Simulation summary

O20Sn9Ti (C2/m); DFT-r2SCAN; average volume per atom: 11.9 Å³ per atom
Li4Hg2Al2SiS9 (C2); DFT-r2SCAN; average volume per atom: 20.9 Å³ per atom
GeN2Zn2 (P3m1); DFT-r2SCAN; average volume per atom: 13.4 Å³ per atom
MgRb2Te6U2 (C2/m); r2SCAN+rVV10; average volume per atom: 39.0 Å³ per atom
CuLa8Si2 (C2/m); DFT-r2SCAN; average volume per atom: 30.0 Å³ per atom
Al24La4Pd9 (P-1); DFT-r2SCAN; average volume per atom: 17.8 Å³ per atom
Al2MgS6Te (C2/c); DFT-r2SCAN; average volume per atom: 21.6 Å³ per atom
C11H6Li2N6O (Ima2); r2SCAN+rVV10; average volume per atom: 12.7 Å³ per atom
Mn2Ni3Ge (P63/mmc); PET-OMat-S (machine-learned potential); average volume per atom: 12.6 Å³ per atom
wolframite indium niobate; CAM-B3LYP; average volume per atom: 12.1 Å³ per atom [observed: volume 11.96 Å³/atom (diffraction)]
Co4NaO8Y (F-43m), -1% biaxial strain in the (001) plane; PET-OMat-S (machine-learned potential); average volume per atom: 10.7 Å³ per atom
CaRh2GaSi (I4mm); OFR2; average volume per atom: 17.1 Å³ per atom
Y4Cr2NbSbO14 (C2/m); r2SCAN+U; average volume per atom: 12.0 Å³ per atom
FeMg3O6 (R-3); r2SCAN+U; average volume per atom: 10.3 Å³ per atom
AgBa2C (P-1); DFT-r2SCAN; average volume per atom: 33.3 Å³ per atom
F6PuRbTl (P-31c); r2SCAN+U; average volume per atom: 20.8 Å³ per atom
NiHfSe4 (P21/m); r2SCAN+rVV10; average volume per atom: 22.2 Å³ per atom
Ir5Zr (Cmmm); DFT-r2SCAN; average volume per atom: 15.1 Å³ per atom
magnesium bismuthide (R-3c); PET-MAD-S 1.6 (machine-learned potential); average volume per atom: 29.0 Å³ per atom
NaCeSeS (R3m); r2SCAN+rVV10; average volume per atom: 25.9 Å³ per atom
Ni5Pt6 (P1); DFT-r2SCAN; average volume per atom: 13.5 Å³ per atom
SnMoS4 (Cm); r2SCAN+rVV10; average volume per atom: 20.6 Å³ per atom
InRuSn (P4/mbm), 1 + 1 superlattice; MACE-MPA-0 (machine-learned potential); average volume per atom: 20.4 Å³ per atom
Au2CdGeS4 (I-42m); AM05; average volume per atom: 22.3 Å³ per atom